{"compound": "Sr₂CdO₃", "space_group": "I4/mmm", "method": "GGA-PBEsol", "elastic constant C33 [GPa]": 190.3, "elastic constant C44 [GPa]": 51.56, "polycrystalline Poisson's ratio ν (Hill average)": 0.265, "longitudinal sound velocity v_l (polycrystalline) [km/s]": 5.380, "v_t (polycrystal) [km/s]": 3.042, "elastic-constant Debye temperature T_D [K]": 403.9}
{"compound": "Y₂SbO₂", "space_group": "I4/mmm", "method": "r²SCAN", "magnetic moment per atom [μ_B/atom]": 0.00}
{"compound": "Cu₂GeTe₄", "space_group": "I4̄2m", "method": "r2SCAN+rVV10", "imaginary part of the interband dielectric function at 0.5 eV": 44, "imaginary part of the interband dielectric function at 0.75 eV": 26, "imaginary part of the interband dielectric function at 1 eV": 13, "imaginary part of the interband dielectric function at 1.25 eV": 6.8, "imaginary part of the interband dielectric function at 1.5 eV": 5.6, "imaginary part of the interband dielectric function at 2 eV": 4.2}
{"compound": "PrIr3B2", "space_group": "P6/mmm", "method": "r²SCAN", "mean atomic volume [A^3/atom]": 13.8, "experimental value": "volume = 13.60 Å³/atom (diffraction)"}
{"compound": "wurtzite InAs", "space_group": "P63mc", "system": "+1.6% uniaxial strain along [0001], other dimensions held", "method": "GGA-PBEsol", "lowest optical-branch frequency at the BZ center (negative for an imaginary mode) [cm⁻¹]": 40.41}
{"compound": "La₃AuO₆", "space_group": "P2/m", "system": "conduction electrons", "method": "r2SCAN+SOC", "thermopower at 900 K for a doping level of 1e+18 cm⁻³ [uV/K]": -704, "thermopower at 900 K for a doping level of 1e+19 cm⁻³ [uV/K]": -506, "thermopower at 900 K for a doping level of 1e+20 cm⁻³ [uV/K]": -309, "thermopower at 900 K for a doping level of 1e+21 cm⁻³ [uV/K]": -123}
{"compound": "zinc-blende GaSb", "system": "Mn diffusing interstitially, q = +1, unpaired electrons: 4", "method": "HSE", "energy barrier for migration in three dimensions [eV]": 0.25}
{"compound": "calcite-type VBO3", "space_group": "R-3c", "system": "u: 4.1, double counting: following, bands: r2scan, kelvin: 600", "method": "r2SCAN+DMFT at 600 K with U = 4.1 eV", "smaller of the magnetic-ion shares of the valence and conduction band edge states in DMFT, taken as 0 when no gap exists or a wide band sets it [%]": 92}